orthorhombic CrCoCl4 in P21212, No. 18 / r²SCAN+U+rVV10 / ρ: 3.34 g cm⁻³ / E_compound − E_competing phases: 45 meV atom⁻¹
monoclinic NaFeTe2O6 in P21/c, No. 14 / DFT-r2SCAN / E_f: -1.37 eV atom⁻¹
cubic titanium disilicide in Fm-3m, No. 225 / DFT (LDA) / calculated energy band gap: 0.00 eV [experiment: TiSi2 (Fddd): band gap = 0 eV (a metal, no gap)]
cubic HfAcO3 in Pm-3m, No. 221 / DFT-r2SCAN / optical transmission window width above the lowest-energy plasmon: 0.31 eV / spectral width of the hyperbolic region: 0.00 eV / C* (CIE L*C*h): 95 / L*: 85 / CIE a*: 4 / b*: 95
hexagonal barium diiodide / HSE06+D3 / calculated Eg (direct): 3.78 eV / ρ: 5.47 g cm⁻³ / E_compound − E_competing phases: -2096 meV atom⁻¹ [experiment: BaI2 (C23, Pnma): density = 5.15 g/cm³]
Ca2ReTcO6 in R-3 / DFT-r2SCAN / maximum local magnetic moment: 1.45 Bohr magnetons / μ0M: 0.00 T
NaAuTe in Cmcm / DFT-HSE06 (remark: without LO-TO splitting) / highest Γ-point phonon frequency: 191 cm⁻¹
TcO3F in P-421m / r²SCAN+rVV10 / V/N: 12.8 Å³/atom [experiment: TcO3F (P21/c): volume = 13.40 Å³/atom (158 K, diffraction)]
CsCl-type caesium fluoride in Pm-3m, No. 221 / DFT-HSE06 / calculated Eg (direct): 7.99 eV
tetragonal FeCuTmBaO5 in P4mm, No. 99 / DFT-r2SCAN / V/N: 12.6 Å³/atom
rhombohedral LaKO2 in R-3m, No. 166 / DFT-HSE06 / ion-clamped dielectric constant: 3.29 / lowest optical phonon frequency: 87 cm⁻¹ / highest phonon frequency: 497 cm⁻¹
rhombohedral NbVCS in R3m, No. 160 / DFT-r2SCAN (remark: without LO-TO splitting) / highest Γ-point phonon frequency: 652 cm⁻¹